Calculations on pyrochroite Mn(OH)2 (P-3m1) with r2SCAN+U+rVV10 yield an average net Bader charge per Mn atom of 1.56 e, an average net Bader charge per O atom of -1.35 e and an average net Bader charge per H atom of 0.57 e. Calculations on NbAu8Al2 (C2/m) with r2SCAN yield a mean interband ε″ (800–2500 nm) of 55. Calculations on a dilute Bi solute in Hf24Ge15Bi (Imm2) with r2SCAN yield a dopant solution energy of 0.96 eV, a dopant solution energy at the solubility limit of 0.96 eV, a solute misfit volume ΔV of 11.8 Å³ and a dopant–vacancy binding energy of 0.67 eV. With r2SCAN+D4, we obtain for hexagonal Ge$_{2}$Sb$_{2}$Te$_{5}$ an imaginary part of the interband dielectric function averaged over 800–2500 nm of 32.6. Calculations on Ag$_{2}$CdVS$_{2}$Te$_{2}$ (Fmm2, No. 42) with PBEsol+DMFT yield a largest paramagnetic-state d-shell local moment at long times of 1.385 μ_B, a highest instantaneous on-site magnetic moment of the d electrons of 2.135 μ_B and a mass enhancement m*/m of 2.536. With r2SCAN, we obtain for V$_{2}$C/O-terminated diamond(111) an interfacial energy of -3.25 J m-2. Calculations on Y3Sc3IrTe2 (P-62m) with r2SCAN yield a free-carrier plasma frequency of 1.85 eV, an RMS Fermi velocity of 2.12 ×10⁵ m/s, a ρλ of 34.1 ×10⁻¹⁶ Ω m², a lowest plasma frequency ω$_{p}$ of 1.40 eV, a highest plasma frequency ω$_{p}$ in any direction of 2.52 eV and a product of resistivity and electron mean free path along the most favourable axis of 18.6 ×10⁻¹⁶ Ω m². Calculations on Sc3Pd2Al4 (C2/m) with r2SCAN (remark: metallic, and in good metals electrons carry most of the heat) yield a Pugh's ratio B/G of 1.73, a longitudinal sound velocity of 6.22 km s⁻¹, a speed of sound (transverse waves) of 3.55 km s⁻¹, a mean sound speed of 3.95 km s⁻¹, a Debye temperature of 451 K and a κ$_{min}$ of 1.1 W/(m·K). With r2SCAN, we obtain for TlTaS$_{3}$ (Pnma, No. 62) a highest phonon frequency ω$_{max}$ of 443 cm⁻¹, a highest Γ-point LO phonon wavenumber of 442 cm⁻¹, an average phonon wavenumber of 176 cm⁻¹, a Debye temperature Θ$_{D}$ based on the mean phonon frequency ⟨ω⟩ of 338 K, a largest phonon band gap of 51 cm⁻¹ and a zero-point energy of 32.7 meV atom⁻¹. Calculations on CaLa$_{3}$Ge$_{2}$ (Pmc2$_{1}$, No. 26) with r2SCAN yield a magnetisation μ$_{0M}$ of 0.18 T and a spin polarisation P(E$_{F}$) of 73 %. Calculations on Fe$_{3}$Pt$_{2}$Ni (C2/m, No. 12) with TASK yield a net magnetic moment μ of 1.8 μB per atom. With r2SCAN, we obtain for CsMoO$_{2}$F$_{3}$ (Imma, No. 74) a Cs 5p orbital occupancy per atom of 6.0, a mean energy of the filled cesium 5p states measured from the valence band edge of -5.26 eV, a Mo 4d orbital occupancy per atom of 3.3, a mean energy of the filled molybdenum 4d states measured from the valence band edge of -3.87 eV, an O 2p orbital occupancy per atom of 4.6 and a mean energy of the filled oxygen 2p states measured from the valence band edge of -1.74 eV. Calculations on electrons in CuBe2GaSe4 (I-42m) with HSE06 + SOC yield a (PF/τ)_max (300 K, abs(S) ≥ 100 μV/K) of 7.9 ×10¹⁰ W/(m K² s) and a (PF/τ)_max (600 K, abs(S) ≥ 100 μV/K) of 37 ×10¹⁰ W/(m K² s). With r2SCAN, we obtain for Au$_{3}$Sn$_{5}$Sb (P2/m, No. 10) a N(E$_{F}$) of 0.32 per eV per atom. With HSE06, we obtain for CsNiI$_{3}$ (P6$_{3}$/mmc, No. 194) a calculated min. direct gap of 2.59 eV and a calculated band gap with SOC of 2.47 eV. When it is measured, the optical gap is 1.47 eV (powder, diffuse reflectance). Calculations on n-type carriers in RbAlAs$_{2}$O$_{7}$ (P-1, No. 2) with r2SCAN + SOC yield a Seebeck coefficient at 600 K and a carrier concentration of 1e+18 cm⁻³ of -494 μV/K, a Seebeck coefficient at 600 K and a carrier concentration of 1e+19 cm⁻³ of -298 μV/K and a Seebeck coefficient at 600 K and a carrier concentration of 1e+20 cm⁻³ of -125 μV/K. With r2SCAN+U, we obtain for Na$_{2}$NiPtO$_{4}$ (P2/m, No. 10) an average electron effective mass of 1.10 m_e. With r2SCAN+rVV10, we obtain for YTe2 (Immm) a N(E$_{F}$) with SOC of 0.29 per eV per atom. Calculations on Sr$_{2}$Mg$_{5}$Ga$_{3}$ (Amm2, No. 38) with PBEsol yield an atomic volume of 25 Å³ per atom. Calculations on ZrTi$_{2}$Sb (Cmcm, No. 63) with r2SCAN yield an atomic volume of 20 Å³ per atom. With r2SCAN, we obtain for Hf$_{2}$MnCo$_{5}$B$_{2}$ (P4/mbm, No. 127) an abs(C$_{Q}$) for Mn of 11.4 MHz, a frequency of the uppermost Mn NQR line of 3.42 MHz, a zz component of the B electric-field-gradient tensor in its principal axis system of -0.24 ×10²¹ V/m², a boron electric field gradient (EFG) asymmetry parameter of 0.51, an abs(C$_{Q}$) for B of 0.240 MHz and a frequency of the uppermost B NQR line of 0.125 MHz. With r2SCAN+U, we obtain for MnInMoF$_{6}$ (P-31c, No. 163) an average electron effective mass of 0.93 m_e. With r2SCAN, we obtain for CaIr$_{2}$GaGe (P4/nmm, No. 129) a Ge 4s orbital occupancy per atom of 1.4, a mean energy of the filled germanium 4s states measured from the Fermi level of -9.77 eV, a Ge 4p orbital occupancy per atom of 3.0 and a mean energy of the filled germanium 4p states measured from the Fermi level of -4.23 eV. Calculations on Zr2CuGa2 (C2/m) with r2SCAN yield a volume-normalised absorption cross-section of a small spherical particle in water over 400–700 nm of 17 μm²/μm³ and a volume-normalised absorption cross-section of a small spherical particle in water over 700–1350 nm of 5.7 μm²/μm³. Calculations on LaRhPdP$_{2}$ (P4/nmm, No. 129) with r2SCAN yield a nearest-neighbour Rh–P distance of 2.36 Å, a nearest-neighbour Pd–P distance of 2.54 Å and a nearest-neighbour La–P distance of 3.17 Å. With r2SCAN, we obtain for Sc$_{2}$V$_{4}$Fe$_{3}$C$_{3}$ (C2/c, No. 15) a largest magnetic moment from the spin density integrated over an atomic sphere of 2.59 μ_B and an E(best non-AM order) − E(best AM order) of -287 meV per magnetic atom. Calculations on MgInGaTe$_{4}$ (I-4, No. 82) (temperature: 300, mass of: Mg, mass: 114.8) with Boltzmann equation in r2SCAN, with Mg's mass set to 114.8 yield an off-diagonal share of the phonon thermal conductivity at 300 K from r2SCAN Boltzmann transport with one atomic species assigned a different mass of 1.00 %, a four-phonon contribution to the total scattering rate of heat-carrying phonons at 300 K with one element's mass modified (BTE, r2SCAN) of 9.0 %, a Λ$_{50}$ at 300 K (phonon BTE, r2SCAN, mass of one element changed) of 68.0 nm, a BTE-calculated LTC along the a axis at 300 K using r2SCAN with one element assigned a different mass of 4.45 W/(m·K), a b-axis lattice thermal conductivity at 300 K (BTE, r2SCAN) with the atomic mass of one element changed of 4.45 W/(m·K) and a κ$_{L}$ along c at 300 K (r2SCAN BTE, mass of one atomic species changed) of 2.64 W/(m·K). Calculations on PbTeO$_{4}$ (C2/c, No. 15) with r2SCAN yield an energy above hull (E$_{hull}$) of 0.0 meV atom⁻¹, a cohesive energy per atom of 3.94 eV atom⁻¹, a ρ of 8.20 g/cm^3 and a formation energy with SOC of -1.127 eV atom⁻¹. Calculations on ScV$_{2}$O$_{6}$ (Cm, No. 8) (start: r²SCAN+U) with DFT (r2SCAN+U) yield a band gap of the r2SCAN+U starting point for G0W0 of 0.62 eV. With HSE06 + SOC, we obtain for electrons in rock-salt CsF (Fm-3m) a (S²σ/τ)_max at T = 300 K of 8.7 ×10¹⁰ W/(m K² s), a (S²σ/τ)_max at T = 600 K of 30 ×10¹⁰ W/(m K² s) and a (S²σ/τ)_max at T = 900 K of 58 ×10¹⁰ W/(m K² s). With r2SCAN+U, we obtain for C-type VP$_{3}$O$_{9}$ (Cc, No. 9) a calculated min. direct gap of 1.62 eV. Calculations on Ca$_{3}$Fe$_{2}$PbO$_{9}$ (P-3m1, No. 164) (lattice parameters set to Ba$_{3}$Fe$_{2}$PbO$_{9}$ values) with PET-OMat-S (machine-learned potential) yield a minimum optical phonon frequency ω$_{min}$ at the Γ point (imaginary modes negative) of -168.1 cm⁻¹.